| Crystal | Symmetry | System | Theory | Remark | Result | experiment |
|---|---|---|---|---|---|---|
| CdBeS2 | I-42d, #122 | - | DFT (r2SCAN) | - | ΔH_f -0.98 eV/atom | - |
| AgInTeSe | I212121 | - | r2SCAN+SOC | The undoped crystal's own electrons and holes change the coefficient by 10 μV/K or more up to 10¹⁸ per cm³ at 600 K and up to 10¹⁹ at 900 K, and the second set's often at heavier doping and lower temperature too. Those values, of which some even have their sign reversed, hang on the gap, and on giving electrons and holes the same relaxation time. r2SCAN usually makes a gap too narrow. HSE06 gives these bands a gap of 0.81 eV | relaxation-time-normalized electrical conductivity of the undoped crystal at 300 K 0.00075 ×10¹⁸ per Ω m s; relaxation-time-normalized electrical conductivity of the undoped crystal at 600 K 0.081 ×10¹⁸ per Ω m s; relaxation-time-normalized electrical conductivity of the undoped crystal at 900 K 0.47 ×10¹⁸ per Ω m s | - |
| wurtzite ZnO | P63mc | Ga on Zn's site next to Sn on Zn's site | hybrid DFT (HSE06) | - | binding energy E_b for (Ga_Zn-Sn_Zn)••• from Ga_Zn• + Sn_Zn•• (positive = bound) -0.81 eV; binding energy E_b for (Ga_Zn-Sn_Zn)• from Ga_Zn• + Sn_Zn• + e⁻ (positive = bound) 0.00 eV | - |
| Nb2GeSiSb2 | P-4m2, #115 | - | DFT (r2SCAN) | - | unscreened free-electron (Drude) plasma energy 2.30 eV; smallest eigenvalue of the unscreened plasma frequency tensor 2.20 eV; lowest volume plasmon energy E_p 18.98 eV; α_s (opaque sample) 52 %; VLT (10 nm film) 19 %; spectral extent of optical hyperbolicity 0.00 eV | - |
| SrCaF4 | I41/amd | - | DFT (r2SCAN) | - | mean Bader atomic volume of strontium 15.9 Å3; mean Bader atomic volume of calcium 11.7 Å3; mean Bader atomic volume of fluorine 15.2 Å3 | - |
| Ti4CN | I-4m2, #119 | - | DFT (r2SCAN) | - | cell parameter a 4.180 Å; c-axis length 8.900 Å; density 4.646 g cm⁻³; ⟨d_NN⟩ 2.073 Å | - |
| EuAg2GeSi | I4mm, #107 | - | PET-OMat-S (machine-learned potential) | without LO-TO splitting | top zone-centre optical mode 347 cm⁻¹ | - |
| glassy GeO2 | - | As-for-Ge substitution (AsGe) | hybrid DFT (HSE06) | this method failed its lab check; a learned potential made the glass | standard deviation of the (+1/0) trap level above E_V among sites 0.13 eV; standard deviation of the (0/-1) trap level above E_V among sites 0.65 eV; standard deviation of the (+1/-1) trap level above E_V among sites 0.29 eV | - |
| NaCaRh4Ge4 | P4/mmm, #123 | - | DFT (r2SCAN) | - | real part of the relative permittivity at 633 nm 1.7; imaginary part of the dielectric function at 633 nm 20 | - |
| B1 LiH | - | - | r2SCAN0 | - | effective isotropic shear modulus μ 45.9 GPa; E_iso 97.5 GPa; Poisson coefficient ν in the isotropic approximation 0.0615; stiffness matrix element C11 86.3 GPa; stiffness matrix element C12 12.4 GPa; stiffness matrix element C13 12.4 GPa | shear modulus = 35.6 GPa (polycrystal, 298 K, 7Li isotope, ultrasound), Young's modulus = 79.3 GPa (polycrystal, 298 K, 7Li isotope, Voigt average of single-crystal constants, ultrasound), Poisson's ratio = 0.106 (isotropic average of measured elastic constants), C11 = 65.31 GPa (single crystal, 298 K, natural Li isotopes, adiabatic), C12 = 15 GPa (single crystal, ultrasonic) |
| Ir3Al4 | C2/m, #12 | - | r2SCAN+rVV10 | - | electronic density of states near the Fermi level (within about 0.4 eV) 0.372 states/eV per atom | - |
| LaPd2F11 | I4/mcm, #140 | - | DFT (r2SCAN) | - | mean Bader atomic volume of lanthanum 18.1 Å3; mean Bader atomic volume of palladium 10.4 Å3; mean Bader atomic volume of fluorine 14.1 Å3 | - |
| In2CrF6 | P-1 | at 300 K | r2SCAN+U | - | 100 × F_cubic/F_harmonic at classical thermal displacements 22; percentage contribution of four-phonon processes to the scattering of heat-carrying phonons 20; percentage of κ_lat carried by phonon coherences 21 | - |
| SbOBr | C2/m, #12 | - | r2SCAN+SOC | - | SOC-induced valence-band spin splitting 0.00 meV; spin-splitting coefficient α_VB 0.00 eV Å; conduction-band spin splitting 0.00 meV; k-linear conduction-band spin-splitting coefficient 0.00 eV Å | - |
| TlNpCl6 | P-31c, #163 | - | r2SCAN+rVV10 | - | E above hull 57 meV per atom; E_coh per atom 3.60 eV/atom; density 4.40 g cm⁻³; SOC-corrected formation energy -1.676 eV/atom | - |
| Ca3Zn4 | Immm, #71 | - | DFT (r2SCAN) | metallic, and in good metals electrons carry most of the heat | Pugh ratio (K/G) 2.73; longitudinal wave velocity 3.83 km s⁻¹; shear-wave speed c_s 1.90 km s⁻¹; mean acoustic wave velocity 2.13 km s⁻¹; T_Debye 219 K; minimal lattice thermal conductivity (k_min) 0.51 W/m·K | - |